Compound	Symmetry	System	Method	Mean atomic volume [Å^3/atom]	experimental value
tetragonal intermetallic CoNi5	P4/mmm, tetragonal	-	r2SCAN	11	-
SmBiW2O9	Pnma	-	optB86b-vdW	14	volume 14.09 Å³/atom (293 K, diffraction)
monoclinic Ca4Co4BCSi2	C2/m, monoclinic	-	PBEsol	17	-
orthorhombic TiPO4	Pnma, orthorhombic	-	r2SCAN+U	12	TiPO4 (Cmcm): volume 11.09 Å³/atom (diffraction)
triclinic iridium selenide IrSe2	P-1, triclinic	-	r2SCAN+rVV10	21	IrSe2 (Pnma): volume 19.35 Å³/atom (diffraction)
trigonal Sn4Si3C	P3m1, trigonal	-	PBEsol	24	-
BeZnS2	I-42d	-	PBEsol	16	-
Mn5CrO8	C2/m	-	r2SCAN+U	11	-
MgSnF4	P-1	-	r2SCAN	13	-
La2PdPtO6	C2/m	-	r2SCAN	14	-
cubic intermetallic Fe2MnGa	Fm-3m, cubic	-	rev-vdW-DF2	11	-
LaYMn4Si4	Cmmm	-	r2SCAN+rVV10	16	-
VPS3	R-3	-	r2SCAN+rVV10	19	-
monoclinic V3Si2O8	Pc, monoclinic	-	r2SCAN+U	10	-
orthorhombic intermetallic Ti3TaRh4	Pmma, orthorhombic	-	r2SCAN	15	-
monoclinic scandium hafnium zirconium nitride Sc4HfZrN4	C2/m, monoclinic	-	PBEsol	14	-
orthorhombic Ti4Mn2Rh4Au2Al3Ga	Fmm2, orthorhombic	uniaxial strain ∥ [010]: -1.5%	PBEsol	14	-
rhombohedral cesium neptunium tin selenide Cs3Np3SnSe8	R-3m, rhombohedral	-	r2SCAN+rVV10	35	-
rhombohedral lithium nitride LiN3	R-3m, rhombohedral	-	PBEsol	11	-
MAX-phase Sc2GaC	-	-	rev-vdW-DF2	17	-
rhombohedral B6TeO12	R-3, rhombohedral	-	r2SCAN	12	-
tetragonal copper titanium niobium telluride Cu6TiNbTe8	P-4m2, tetragonal	-	r2SCAN+rVV10	25	-
monoclinic titanium rhodium silicide Ti2RhSi2	C2/m, monoclinic	-	r2SCAN	15	-
cubic intermetallic CoIr3	Pm-3m, cubic	biaxially strained by -2.4% in the (001) plane	SCAN+rVV10	12	-
tetragonal La2Ir2AsPO2	P4mm, tetragonal	-	r2SCAN	18	-
monoclinic aluminum titanium oxide Al2Ti2O7	C2/c, monoclinic	-	TM	12	-
hexagonal zirconium palladium selenide Zr6PdSe2	P-62m, hexagonal	at a pressure of 5 GPa	vdW-DF3-opt2	19	-
tetragonal KV2S2O	P4/mmm, tetragonal	biaxially strained by -0.8% in the (001) plane	PET-OMat-S (machine-learned potential)	19	-
Ta3Si	I-4	-	r2SCAN	17	-
tetragonal Y2CuZnAs2O2	P-4m2, tetragonal	biaxially strained by +1.6% in the (110) plane	LDA	16	-
trigonal intermetallic Pt2CuAl3	P-3m1, trigonal	-	TM	14	-
Co3Ni	P-6m2	at 4 GPa	SevenNet-0 (machine-learned potential)	10	-